DFT results

Formula	Symmetry	lab value	Functional	Result
NiAs-type CoSb	P63/mmc	formation enthalpy -39.19 kJ/mol, or -0.2031 eV/atom (powder, 298 K, high-temperature direct synthesis calorimetry)	DFT-PBE	ΔH$_{f}$ -0.14 eV per atom
Na$_{3}$BN$_{2}$	I4/mmm, tetragonal	-	a calculation of effective masses (r2SCAN on HSE06's structure, without spin-orbit coupling)	hole effective mass in the lightest direction 2.23 m_e; effective hole mass m$_{h}$* along the direction of largest mass 6.35 m_e; splitting between the top two valence bands at the VBM 0.77 eV; r2SCAN minimum direct CB1–CB2 splitting near the CBM 3.14 eV; minimum energy spacing between the highest and second-highest valence bands near the band edge 0.00 eV
spinel Ti$_{2}$CuS$_{4}$	-	-	DFT (LDA)	net spin moment 0.00 Bohr magnetons per atom
SrLiPo$_{3}$	C222$_{1}$, orthorhombic	-	r2SCAN+rVV10, for the best-conducting or the mean polarisation	first plasmon energy E$_{p}$ (best-conducting or mean polarisation) 2.94 eV